DFT results

| compound | symmetry | case | method | remark | result | observed |
|---|---|---|---|---|---|---|
| wurtzite gallium nitride | - | F–Si defect pair (F_N–Si_Ga) | HSE06 hybrid DFT | - | association energy (isolated defects minus complex) for p-type limit, EF = Ev -1.34 eV; association energy (isolated defects minus complex) for EF = Ev + Eg/2 -1.34 eV; association energy (isolated defects minus complex) for n-type limit, EF = Ec -0.10 eV; association energy (isolated defects minus complex) for neutral defects -0.10 eV | - |
| MgGeS2 | R-3m | - | r2SCAN meta-GGA | - | ρ 3.51 g/cm³; energy relative to the most stable decomposition products 172 meV per atom; E_coh 3.72 eV atom⁻¹ | - |
| AuPd₇ | Fm3̄m | - | r2SCAN meta-GGA | - | imaginary part of the interband dielectric function at 3 eV 9.3; imaginary part of the interband dielectric function at 5 eV 4.9 | - |
| Mg₂O₄SnZn | Pmm2 | Au incorporated on the Zn sublattice, on 1 of 4 sublattice sites | r2SCAN+D3(BJ) | - | cell length a 3.958 Å; lattice constant b 6.944 Å; c-axis lattice parameter 3.635 Å; mean distance between the dopant and its 6 nearest neighbours 2.696 Å; change in average atomic volume 6.670 % | - |
| As₂CaNi₂ | I4/mmm | - | r2SCAN meta-GGA | - | ωp 4.9 eV; RMS Fermi speed 0.58 ×10⁶ m/s; density of states at the Fermi level for both spins 0.44 per eV per atom; electron–phonon mass-enhancement parameter λ 0.53; electron–phonon transport coupling constant λtr 0.55; phonon energy at 50% of the integrated transport EPC strength λtr 8.7 meV | plasma energy 4.34 eV (single crystal, in the basal plane, 300 K, ab-plane reflectance) |
| TlYO3 | R-3 | - | r2SCAN meta-GGA | - | E above hull 52 meV per atom; E_coh 5.22 eV atom⁻¹; ρ 7.83 g/cm³; ΔEf with SOC -2.256 eV atom⁻¹ | - |
| Hf2WGa2 | P4/mbm | - | r2SCAN meta-GGA | - | ε′(633 nm) 6.0; Im(ε) at 633 nm 11 | - |
| β-ruthenium tetraphosphide | P1̄ | - | r2SCAN meta-GGA | - | electronic part of the relative permittivity (εel) 15.4; ionic dielectric constant ε_ion 3.61; real part of the refractive index 3.92; optical birefringence 0.118; sub-gap reflectivity R 0.352; optical polarizability 15.4 Å³ per formula unit | - |
| BaEu₂O₅Zn | Pnma | - | HSE06 hybrid DFT | in its own antiferromagnetic order | magnetization M 0.00 μ_B/atom | - |
| BiBO3 | Pna21 | - | r2SCAN meta-GGA | - | bulk-to-shear modulus ratio 1.32; speed of longitudinal sound waves 3.23 km/s; transverse wave speed cT 1.98 km/s; mean sound velocity vm 2.19 km/s; Debye temperature 279 K; theoretical minimum κL 0.74 W/(m K) | - |
| Cl₈MgMn₂Pb | P2/m | - | r2SCAN+U+rVV10 | - | magnetization M 0.00 μ_B/atom | - |
| InPdSm | P6̄2m | interstitial H | r2SCAN meta-GGA | 4f moments left out | single-atom hydrogen binding energy in the host 0.47 eV; excess volume of the cell with one added H atom over the pristine cell 3.9 Å³; H-induced change in net cell magnetic moment (one atom added) 0.00 Bohr magnetons | - |
| cubic double perovskite strontium aluminum niobate | - | - | GLLB-SC | - | theoretical difference between the direct and fundamental band gaps (GLLB-SC) 0.00 eV | - |
| Li2HfZrIr2Ge2 | P-4m2 | - | r2SCAN meta-GGA | - | V/N 15.2 Å3/atom | - |
| Au₂BaGa₂ | P4/nmm | - | r2SCAN meta-GGA | - | ρ 9.74 g/cm³ | - |
| BiIrSe₂ | R3̄m | (011̄8) surface | r2SCAN+rVV10 | - | surface energy per unit area 0.67 J/m2 | - |